Simulation summary

1. monoclinic Cs₂Nb₂B₂O₉ in Cm: r²SCAN magnetic moment per atom 0.00 μB/atom
2. cubic K₃Ir₄Sb₄ in I-43m: r²SCAN magnetic moment per atom 0.00 μB/atom
3. FrLaO2 in R-3m: HSE magnetic moment per atom 0.00 μB/atom
4. K3Rh8As4Te4 in I4/mmm: r2SCAN+rVV10 magnetic moment per atom 0.00 μB/atom
5. trigonal PbMgCl₆ in P312: r2SCAN+rVV10 magnetic moment per atom 0.00 μB/atom
6. monoclinic La₆RuPt in P2₁/m: r²SCAN magnetic moment per atom 0.14 μB/atom
7. cubic Co₂TiGe in Fm-3m: r²SCAN magnetic moment per atom 0.50 μB/atom [measured: saturation moment per atom = 0.485 μB (L2_1 Heusler, 5 K, SQUID magnetometry)]
8. orthorhombic LiMnAs in Pnma: r2SCAN+rVV10 magnetic moment per atom 0.00 μB/atom
9. Rb2HgSe2 in Ibam: r2SCAN+rVV10 magnetic moment per atom 0.00 μB/atom
10. tetragonal VMo₂P in P4₂/mmc: r²SCAN magnetic moment per atom 0.00 μB/atom
11. rhombohedral Mg₂GaSbO₆ in R3: r²SCAN magnetic moment per atom 0.00 μB/atom
12. hexagonal TaCo₂B₃ in P6/mmm: r²SCAN magnetic moment per atom 0.00 μB/atom
13. CaSiBH in P3m1: GGA-PBE magnetic moment per atom 0.00 μB/atom
14. orthorhombic Th₂Pd₂Sn in Cmmm: r²SCAN magnetic moment per atom 0.00 μB/atom
15. orthorhombic RhBe₃ in Pmmn: GGA-PBEsol magnetic moment per atom 0.00 μB/atom
16. tetragonal Li₂BaPt₂ in I4/mmm: r²SCAN magnetic moment per atom 0.00 μB/atom
17. hexagonal AuIn₂ in P6₃/mmc: GGA-PBE magnetic moment per atom 0.00 μB/atom
18. cubic Ti₃AlH in Pm-3m: r²SCAN magnetic moment per atom 0.00 μB/atom
19. orthorhombic Ti₃NiB₄ in Pmmm: r²SCAN magnetic moment per atom 0.00 μB/atom
20. magnetite (Fe3O4) in Fd-3m: GGA-PBE (remark: not the ground state) magnetic moment per atom 1.96 μB/atom [measured: saturation moment per atom = 0.586 μB (magnetite, 0 K)]
21. hexagonal BaPb₄(PO₄)₃(OH) in P6₃: r²SCAN magnetic moment per atom 0.00 μB/atom
22. monoclinic RbInTe₂ in C2/c: GGA-PBE magnetic moment per atom 0.00 μB/atom
23. monoclinic Bi₂InAlSe₆ in Cm: optB86b-vdW magnetic moment per atom 0.00 μB/atom
24. tetragonal CaAu₂Ge₂ in P4/nmm: r²SCAN magnetic moment per atom 0.00 μB/atom
25. tetragonal SrMgTiO₄ in P4/nbm: r²SCAN magnetic moment per atom 0.00 μB/atom
26. cubic ScMgIr₂ in Fm-3m: r²SCAN magnetic moment per atom 0.00 μB/atom
27. Na2O2 in Pa-3: r²SCAN magnetic moment per atom 0.00 μB/atom
28. PaS in Fm-3m: r²SCAN magnetic moment per atom 0.35 μB/atom
29. orthorhombic SrAl₂SiO₆ in Cmcm: r²SCAN magnetic moment per atom 0.00 μB/atom
30. hexagonal TaFe₆Ge₆ in P6/mmm: GGA-PBE magnetic moment per atom 0.00 μB/atom
31. rutile-type MnF₂: HSE06+D3 magnetic moment per atom 0.00 μB/atom
32. hexagonal CaLaO(BO₃) in P-6m2: r²SCAN magnetic moment per atom 0.00 μB/atom